Calculated properties

CoZr₆N₄ [Cmcm]
functional: r2SCAN
bulk modulus B0: 200 GPa

CsSi(P₂O₇)F [P2₁], (001)-oriented surface, outermost layer O, subsurface Cs
functional: r2SCAN
filled surface-state level above Ev: 0.30 eV
isotropic surface stress f (tensile positive): 0.3 N/m

Fe4PtPd [F-43m], +2% uniaxial strain along [001]
functional: PBEsol
calculated density: 11.76 g/cm3
avg. NN distance rNN: 2.472 angstrom
smallest first-neighbour distance of platinum: 2.747 angstrom
longest Pt–neighbour distance in the first coordination sphere: 2.888 angstrom
mean lateral strain ε_lat: -0.632 %

antiperovskite Mn4N [Pm-3m]
functional: r2SCAN
NN Mn–N separation: 1.99 angstrom
nearest-neighbour spacing d(Mn–Mn): 2.81 angstrom

Y₅ScAu₆ [Immm]
functional: r2SCAN
ρλ product along the least favorable axis: 14.7 ×10⁻¹⁶ Ω m²

orthorhombic PdSi, temperature: 300 K
functional: r2SCAN
wavenumber below which vibrational modes carry 50% of the heat current: 63 cm-1
wavenumber below which vibrational modes carry 90% of the heat current: 149 cm-1

HfMnRhFe [P4₂22]
functional: PBEsol
density of states within about 0.4 eV of the Fermi energy: 0.877 states/eV per atom
DOS spin polarization near EF: 47.81 %
maximum local spin moment: 3.173 μ_B
energy relative to the F-43m ordering: 32.12 meV/atom

TlPdUSe₃ [Cmcm]
functional: HSE06
theoretical minimum vertical gap between the valence and conduction bands: 0.73 eV

AST zeolite SiO2 [Fm-3m]
functional: r2SCAN
average Bader charge of Si: 3.37 e
average Bader charge of O: -1.69 e

MgTaVO₆ [P4₂nm]
functional: r2SCAN
principal EFG component Vzz at the Mg site: 0.34 ×10²¹ V/m²
(Vxx − Vyy)/Vzz at the Mg site: 0.35
unsigned quadrupole coupling constant (QCC) of Mg: 1.64 MHz
maximum magnesium nuclear quadrupole resonance (NQR) frequency: 0.480 MHz
principal EFG component Vzz at the Ta site: 5.50 ×10²¹ V/m²
(Vxx − Vyy)/Vzz at the Ta site: 0.52

ZnSnSbP [Cc], n-type conduction
functional: HSE06+SOC
S at carrier concentration 1e+18 cm⁻³ and T = 300 K: -298 μV/K
S at carrier concentration 1e+19 cm⁻³ and T = 300 K: -158 μV/K
S at carrier concentration 1e+20 cm⁻³ and T = 300 K: -84 μV/K
S at carrier concentration 1e+21 cm⁻³ and T = 300 K: -42 μV/K

TlCaI₃ [Cmcm]
functional: HSE06
theoretical bandgap energy: 4.09 eV

Cs₂Pt₃O₈ [C2/m]
functional: HSE06
highest Pt on-site moment magnitude within atom-centered spheres: 0.26 μ_B
highest O on-site moment magnitude within atom-centered spheres: 0.21 μ_B

In4P3Bi [I-42m]
functional: PBEsol
cell volume per atom: 28.0 Å^3/atom

MgSO₄ [Cmcm]
functional: r2SCAN's harmonic phonons
zero-point renormalization of the band gap at fixed lattice parameters (r2SCAN phonons): -776 meV
fixed-cell band-gap renormalisation at 300 K using r2SCAN phonons: -914 meV

C₉H₁₁N₃O₂ [Cc]
functional: r2SCAN+rVV10
per-atom electron population of the occupied N(2p) states: 3.3
N 2p-band center vs. VBM (occupied states): -5.03 eV

AlCrO₃ [R-3]
functional: r2SCAN+U
mh* (ab plane): 9.7 m0
effective mass of holes in the c direction: 22 m0

anti-Ruddlesden-Popper Ca4Sb2O [I4/mmm], Sb on O's site
functional: HSE06
(3+/2+) CTL above the VBM: 0.74 eV
(3+/2+) CTL below the CBM: 0.80 eV
(2+/+) CTL above the VBM: 0.76 eV
(2+/+) CTL below the CBM: 0.78 eV
(+/−) CTL above the VBM: 0.78 eV
(+/−) CTL below the CBM: 0.76 eV

Ta₅Rh [P4/mmm], +2% biaxial strain parallel to (001)
functional: PET-OMat-S (machine-learned potential)
lowest optical phonon frequency at Γ (imaginary shown as negative): 61.22 cm-1

GdMnO₃ [Pnma]
functional: r2SCAN+U
TC: 141 K
magnetic transition temperature from mean-field theory (MFT): 212 K
Curie–Weiss θ: 1.8 K
magnon bandwidth W: 58 meV
spin-wave stiffness coefficient: 94 meV Å²
micromagnetic exchange constant: 1.9 pJ/m
expt.: Curie-Weiss temperature -34.4 K (orthorhombic perovskite, polycrystal, Curie-Weiss fit of susceptibility)

WP3O9 [Cc], at 300 K
functional: r2SCAN+U
b-direction phonon thermal conductivity kph: 0.96 W/mK
c-axis phonon thermal conductivity kph: 1.1 W/mK

InGaS₃ [P6₁]
functional: r2SCAN
unsigned quadrupole coupling constant (QCC) of Ga: 12.4 MHz
maximum gallium nuclear quadrupole resonance (NQR) frequency: 6.82 MHz

wolframite-type ScNbO4 [P2/c]
functional: PBEsol
theoretical bandgap energy: 3.53 eV
expt.: band gap 4.8 eV (monoclinic wolframite-type, powder, UV-vis diffuse reflectance)

SrGa2P2 [R-3m]
functional: r2SCAN shifted to the HSE06 gap
long-wavelength limit of the optical refractive index n∞: 3.22
optical permittivity ε_opt: 10.4
refractive index at 589 nm: 3.79
Δn(λ → ∞): 0.155
Δn(589 nm): 0.383
direct-transition absorption onset at α = 1 × 10⁴ cm⁻¹: 1.37 eV

Ga₄N₃Sb [P3m1]
functional: PET-MAD-S 1.6 (machine-learned potential)
remark: without LO-TO splitting
maximum zone-center phonon frequency (no LO-TO splitting): 693 cm-1

CsZnAlAs₂ [Cmme]
functional: r2SCAN+rVV10
shear modulus of elasticity: 14.0 GPa
elastic modulus: 35.4 GPa
Poisson ratio (ν): 0.26
calculated density: 4.43 g/cm3
bulk modulus (K): 24.5 GPa
A^U: 0.34

Ba₄Ga₂O₇ [P2₁/c], C_O, 2a site, fractional coordinates 0, 0, 0, growth limit where the defect forms most readily
functional: r2SCAN with HSE06 band edges
energy of formation for net charge -1 with the electron chemical potential at the VBM: 6.33 eV
energy of formation for net charge -2 with the electron chemical potential at the VBM: 10.13 eV

PbSnO3/BaZr0.75Sn0.25O3 on BaZr0.75Sn0.25O3(001)
functional: a dielectric-dependent hybrid+SOC
VBO (PbSnO₃ relative to BaZr₀.₇₅Sn₀.₂₅O₃): 0.748 eV
theoretical Eg(PbSnO₃): 2.830 eV
theoretical Eg(BaZr₀.₇₅Sn₀.₂₅O₃): 5.434 eV

CrMn2Co [Fm-3m]
functional: r2SCAN+SOC
Cr orbital moment for magnetization along the a axis: -0.011 μ_B
Mn orbital moment for magnetization along the a axis: 0.006 μ_B
Co orbital moment for magnetization along the a axis: 0.045 μ_B

MgInF₅ [C2/c]
functional: r2SCAN
centroid of the Mg-projected phonon DOS: 357 cm-1
centroid of the In-projected phonon DOS: 179 cm-1
centroid of the F-projected phonon DOS: 294 cm-1

Mn₁₆GeC₄ [C2/m]
functional: r2SCAN
magnetization M: 0.00 μB/atom

Ti₂RuSi [P31m]
functional: r2SCAN
largest local moment: 0.28 μ_B
Fermi-level spin polarization magnitude: 3 %